Simulation summary

| compound | space group | case | theory | remark | result | lab value |
|---|---|---|---|---|---|---|
| Ba2SiSe3S | P21 | - | diffusion Monte Carlo on cohesion (with LDA's fixed nodes, against r²SCAN+rVV10) | - | cohesive energy correction ΔE_coh from diffusion quantum Monte Carlo -0.13 eV/atom | - |
| GaTeI | P3m1 | - | r²SCAN+D4 | - | barrier height for layer gliding 0.81 meV Å⁻² | - |
| La2CuN | Cmcm, No. 63 | - | r2SCAN | metallic, and in good metals electrons carry most of the heat | K/μ 2.48; longitudinal acoustic velocity 4.06 km s⁻¹; speed of sound (transverse waves) 2.08 km s⁻¹; average speed of sound 2.33 km s⁻¹; θD 250 K; κ_min 0.59 W/mK | - |
| tetragonal YSi2 (103)/β′-NbRu (110) interface | - | - | r²SCAN+rVV10 | - | work of separation 3.51 J/m^2; d_min (film–substrate) 2.31 Å; interfacial contact potential -0.18 eV | - |
| TiTa6W5 (120) | Amm2, No. 38 | - | r2SCAN | - | γ_surf 2.85 J/m^2 | - |
| AlB2-type YSi2 (10-11)/orthorhombic Au2O3 (010) interface | - | - | r²SCAN+rVV10 | this method failed a lab check: work of separation | work of separation 5.93 J/m^2 | - |
| CuInHfS3 | P2_1/m, No. 11 | - | r2SCAN | - | calculated min. direct gap 0.86 eV; calculated fundamental gap including spin–orbit effects 0.84 eV | - |
| amorphous lanthanum aluminum oxide (La0.89Al0.11O1.5) | - | - | r²SCAN+rVV10 | a learned potential made the glass; this method failed its lab check; its conductivities tend to be low | thermal conductivity at 300 K from Allen-Feldman theory 0.717 W/mK; 300 K thermal diffusivity 0.344 mm²/s | - |
| YCoIn5 | P4/mmm, No. 123 | ε_[001] = +1.6%, uniaxial | LDA | - | average volume per atom 20.9 Å3/atom | - |
| C18H16 | C2/c, No. 15 | - | r²SCAN+rVV10 | - | average volume per atom 8.5 Å3/atom | volume = 9.17 Å³/atom (296 K, diffraction) |
| SnCd2SSe2 | P3m1, No. 156 | - | r2SCAN | without LO-TO splitting | maximum zone-center phonon frequency (no LO-TO splitting) 213 cm^-1 | - |
| WNi8Pt3 | Pm | - | r2SCAN | - | average Bader volume per W atom 13.1 Å3; average Bader volume per Ni atom 10.8 Å3; average Bader volume per Pt atom 16.3 Å3 | - |
| MoAs2 | C2/m, No. 12 | pressure: 20 GPa | PBEsol | - | bulk modulus K 244 GPa | - |
| ScIr6Ga5 | Cmmm, No. 65 | - | r2SCAN | - | abs. cross section per particle volume (small sphere in water, 400–700 nm) 11 μm²/μm³; abs. cross section per particle volume (small sphere in water, 700–1350 nm) 5.8 μm²/μm³ | - |
| hcp Ni | P6_3/mmc, No. 194 | biaxially strained by -3% in the (10-10) plane, cell otherwise fixed | MEAM (force field) | - | wavenumber of the lowest-lying optical phonon at the Brillouin zone centre (negative if imaginary) 175.7 cm^-1 | - |
| CaMgAg2 | P4/mmm, No. 123 | - | r2SCAN | - | formation enthalpy -0.23 eV/atom | - |